Compound & Space group & System & observed & Method & Remark & Result \\
\hline
β-(Al₀.₃₇₅Ga₀.₆₂₅)₂O₃/β-Al₀.₂₅In₀.₂₅Ga₁.₅O₃ heterojunction, (010) orientation, at the in-plane lattice constant of β-Ga₂O₃ & - & - & - & a dielectric-dependent hybrid + SOC & this method failed a lab check: barrier for holes & hole barrier from the first layer into the second -0.008 eV \\
Ag₂GeMnS₄ & I4̄, no. 82 & at 300 kelvin & - & DFT-r2SCAN & - & median free path (heat carriers) 8.8 nm; median speed (heat carriers) 1.4 km/s; median lifetime (heat carriers) 4.9 ps \\
AgAlP₂SSe₅ & P1, no. 1 & - & - & DFT (LDA) & - & mean electron mass 0.20 m_e \\
stannite Cu₂HgS₄Sn & - & hole-type charge carriers & - & HSE06 + SOC & - & Seebeck coefficient at 300 K (doping 1e+18 per cm³) 498 μV/K; Seebeck coefficient at 300 K (doping 1e+19 per cm³) 309 μV/K; Seebeck coefficient at 300 K (doping 1e+20 per cm³) 168 μV/K; Seebeck coefficient at 300 K (doping 1e+21 per cm³) 59 μV/K \\
BaCo₂CuF₈ & P1̄, no. 2 & - & - & r2SCAN+U & - & bulk modulus 42 GPa \\
AsCa₂MgN & P4/mmm, no. 123 & - & - & DFT-r2SCAN & - & elastic constant C44 67.30 GPa; Poisson's ratio (Hill average) 0.171; longitudinal speed of sound in a polycrystal 6.833 km/s; transverse speed of sound in a polycrystal 4.306 km/s; elastic Debye temperature 527.3 K \\
Ag₃Zn₈ & C2/m, no. 12 & - & - & DFT-r2SCAN & - & mean Bader charge (Ag) -0.37 e; mean Bader charge (Zn) 0.14 e \\
CdCsSe₃Y & Cmcm, no. 63 & - & optical gap 2.54 eV (for light along the 11.1 Å axis, at an unstated temperature, by optical absorption, on a single crystal) & B3LYP & - & computed band gap 3.3 eV \\
Bi₂O₄Pd & P4/ncc, no. 130 & at 600 kelvin & - & DFT-r2SCAN & - & cubic forces at classical thermal displacements percent of harmonic 24; four phonon percent of heat carrying phonons scattering 11; tunnelling percent of conductivity 14 \\
C₃Hf₂Ta & Pnma, no. 62 & - & - & DFT-r2SCAN & - & net moment 0.0 μB/atom \\
β-(Al₀.₁₂₅Ga₀.₈₇₅)₂O₃/β-Al₀.₅In₀.₂₅Ga₁.₂₅O₃ heterojunction, (2̄01) orientation, at the in-plane lattice constant of β-Al₀.₅In₀.₂₅Ga₁.₂₅O₃ & - & - & - & a dielectric-dependent hybrid + SOC & this method failed a lab check: barrier for holes & hole barrier from the first layer into the second -0.136 eV \\
Zr3Ge2 & P4/mbm & - & - & DFT-r2SCAN & - & unscreened plasma energy of free electrons 3.40 eV; least unscreened plasma energy over polarisations 3.24 eV; lowest plasmon 17.88 eV; sunlight absorbed by an opaque piece 48 %; daylight through a 10 nm film 26 %; width of hyperbolic range 0.00 eV \\
Al₀.₅₇Si₀.₃₆Mg₀.₀₇O₁.₆₄₅ glass & - & - & - & r2SCAN+rVV10 & a learned potential made the glass & Cahill-Pohl minimum thermal conductivity at 300 K 1.3 W/(m K); Cahill-Pohl minimum thermal conductivity at high temperature 1.6 W/(m K); longitudinal speed of sound 6.89 km/s; transverse speed of sound 3.96 km/s \\
RhPd14Sb & Amm2 & - & - & DFT-r2SCAN & - & states at the Fermi level 1.20 per eV per atom \\
CLiSc₂Sn & P4/mmm, no. 123 & - & - & vdW-DF & - & density of states within about 0.2 eV of the Fermi level 0.408 states/eV per atom \\
Au₄Ba₂MgSb₃ & P4̄m2, no. 115 & - & - & r2SCAN+rVV10 & - & states at the Fermi level per eV per atom of its element (Ba 5d) 0.45; states at the Fermi level per eV per atom of its element (Au 5d) 0.078; states at the Fermi level per eV per atom of its element (Sb 5s) 0.016; states at the Fermi level per eV per atom of its element (Sb 5p) 0.32 \\
HfO₂ & - & boron interstitial migration, polar orthorhombic, charge state +3 & - & RPA+ on r2SCAN's orbitals & this method missed its lab check & migration barrier (along [0 0 1]) 0.68 eV \\
Si₀.₇₂Li₀.₂₈O₁.₅₈ glass & - & - & - & r2SCAN+rVV10 & a learned potential made the glass; this method failed its lab check; its conductivities tend to be low & Allen-Feldman thermal conductivity (100 K) 0.455 W/(m K); Allen-Feldman thermal conductivity (150 K) 0.645 W/(m K); Allen-Feldman thermal conductivity (200 K) 0.780 W/(m K); Allen-Feldman thermal conductivity (250 K) 0.878 W/(m K); Allen-Feldman thermal conductivity (400 K) 1.05 W/(m K); Allen-Feldman thermal conductivity (500 K) 1.11 W/(m K) \\
C₂₆H₂₄Cd₂N₆O₁₄ & P1̄, no. 2 & - & - & r2SCAN+rVV10 shifted to the HSE06 gap & - & refractive index at long wavelengths 1.72; electronic permittivity 2.95; refractive index at 589 nm 1.76; birefringence at long wavelengths 0.343; birefringence at 589 nm 0.390; Abbe number 19 \\
GeHfO₃ & R3m, no. 160 & - & - & DFT-PBEsol & - & elastic Debye temperature 353.6 K \\
Pb₅Se₂Te₃ & I4/mmm, no. 139 & (100) slab, 4.5 Å slab & - & HSE12 & - & computed smallest direct gap 2.042 eV \\
PRuSc & P6̄2m, no. 189 & neutral vacancy on the ruthenium sublattice, ruthenium-rich environment & - & DFT-r2SCAN & - & unrelaxed formation energy 1.46 eV; change of net moment 0.0 μB \\
cubic CoSi₂(111)/chalcopyrite AgGaTe₂(101) interface & - & - & - & r2SCAN+rVV10 with HSE06 band edges & this method failed a lab check: a barrier's change between two metals on one substrate & electron barrier 0.252 eV; hole barrier 0.806 eV \\
Hg₅MgS₆ & R32, no. 155 & - & - & DFT-HSE06 & - & computed smallest direct gap 1.030 eV \\